Simulation summary

## hexagonal sodium zinc antimonide (P6$_{3}$mc, No. 186)
r2SCAN results
mass density: 5.16 g/cm³
ΔE vs. competing phases: 6 meV atom⁻¹
cohesive energy: 2.11 eV per atom

## tetragonal Cs$_{2}$AgNbS$_{4}$ (I$\bar{4}$, No. 82)
HSE06 results
theoretical band gap: 2.27 eV

## rhombohedral AlBP$_{2}$ (R3m, No. 160), -2% uniaxial strain along [11-20]
PET-OMat-S (machine-learned potential) results
mean atomic volume: 16.0 Å^3/atom

## hexagonal IrZn$_{3}$ (P6$_{3}$/mmc, No. 194)
r2SCAN results
mass density: 11.84 g/cm³
cohesive energy: 3.12 eV per atom
electronic density of states at the Fermi level N(E$_{F}$): 0.34 per eV per atom

## Na2LuYS4 (R-3m)
r2SCAN results
magnetic moment: 0.00 Bohr magnetons per atom

## CaCu5-type LaCu$_{5}$
PBEsol results
ρ × λ parallel to the c axis: 6.679 10⁻¹⁶ Ω m²

## rhombohedral ZrZn (R$\bar{3}$m, No. 166)
r2SCAN results
site magnetic moment (max.): 0.68 μB
spontaneous magnetization: 0.06 T
spin polarization ratio at the Fermi energy (absolute value): 3 %
ferromagnetic stabilization energy relative to the lowest competing magnetic order: 51 meV per magnetic atom

## calcite-type GaBO3 (R-3c)
r²SCAN+rVV10 results
E$_{form}$: -2.40 eV per atom

## beta′-CdAg, on the lattice of MgAg
PBE results
elastic stiffness constant C$_{44}$: 55.98 GPa
ν (Hill average): 0.393

## trigonal K$_{2}$Tl$_{2}$V$_{2}$O$_{7}$ (P$\bar{3}$m1, No. 164)
r2SCAN results
theoretical band gap: 2.62 eV

## cubic BaCl2 (Fm-3m), at 6 GPa
PBEsol results
remark: without LO-TO splitting
top zone-centre optical mode: 207 1/cm

## cubic TiCoBeAl (F$\bar{4}$3m, No. 216)
r2SCAN results
mass density: 5.01 g/cm³
ΔE vs. competing phases: 19 meV atom⁻¹
cohesive energy: 4.64 eV per atom

## cubic BeAlB (F$\bar{4}$3m, No. 216), interstitial H atom
r2SCAN results
binding energy E$_{b}$ of one inserted H atom: -2.10 eV
volume change on inserting one H atom: 5.0 Å3
M$_{tot}$(host cell + one H atom) − M$_{tot}$(host cell): 0.00 μB

## orthorhombic silicon diselenide
r²SCAN+rVV10 results
electron density-of-states effective mass: 0.75 m0
electron effective mass in the lightest direction: 0.50 m0
heaviest principal electron mass: 1.51 m0
interband spacing to the next-higher band at the electron band edge: 1.59 eV
m*$_{DOS}$,h: 2.41 m0
effective hole mass m$_{h}$* along the direction of smallest mass: 1.15 m0

## orthorhombic CsSnAs (Pnma, No. 62)
r²SCAN+rVV10 results
mass density: 5.05 g/cm³
ΔE vs. competing phases: -5 meV atom⁻¹
cohesive energy: 2.95 eV per atom

## hexagonal SrBeSi (P6$_{3}$/mmc, No. 194)
r2SCAN results
magnetic moment: 0.00 Bohr magnetons per atom

## K3Na2Se4I (R-3m)
HSE06 results
theoretical band gap: 1.77 eV

## tetragonal ordered Ga$_{0.75}$Al$_{0.25}$N (I$\bar{4}$2m, No. 121)
GLLB-SC results
electron effective mass m*: 0.23 m0

## monoclinic zinc thioaluminate (P2$_{1}$/m, No. 11)
r²SCAN+rVV10 results
magnetic moment: 0.00 Bohr magnetons per atom

## face-centered cubic aluminum, +1% uniaxial strain along [001]
PBEsol results
e-ph resistivity at 300 K (I ∥ ab): 2.390 micro-ohm cm
phonon-limited electrical resistivity ρ$_{c}$ at 300 K: 2.359 micro-ohm cm
electron-phonon coupling constant λ: 0.416
electron mean free path at 300 K: 22.65 nm
lab value: unstrained Al (Fm-3m): resistivity 2.65 μΩ cm (bulk metal), electron–phonon coupling constant 0.38 (by McMillan's formula, inverted McMillan formula from Tc and the Debye temperature); unstrained Al (fcc, Fm-3m): resistivity 2.7 μΩ cm (bulk)

## tetragonal Ta$_{4}$CoSi (P4/mcc, No. 124)
r²SCAN+rVV10 results
solar absorptivity of a planar surface: 43 %
plasmonic figure of merit −ε′/ε″ at 633 nm: 0.00
reflectivity at 633 nm: 54 %

## orthorhombic potassium cyanate (Ima2, No. 46)
r2SCAN results
highest zone-centre vibrational wavenumber excluding the longitudinal-optical (LO) shift: 2212 1/cm
phonon frequency ω of the strongest Raman-active mode with 120 < ω < 400 cm⁻¹: 135 1/cm
Raman efficiency of the most intense line between 120 and 400 cm⁻¹: 51.6 10⁻⁹ per cm and steradian
total Raman dS/dΩ (non-LO modes, 120–400 cm⁻¹): 220.4 10⁻⁹ per cm and steradian
integrated intensity of the strongest Raman peak between 120 and 400 cm⁻¹ relative to the whole spectrum: 16 %

## zinc-blende cadmium sulfide
LDA results
theoretical band gap: 1.16 eV
lab value: band gap 2.42 eV (sphalerite, 298 K)

## tetragonal rhenium oxytrichloride (P4$_{2}$/mnm, No. 136)
r2SCAN results
mean atomic volume: 22.2 Å^3/atom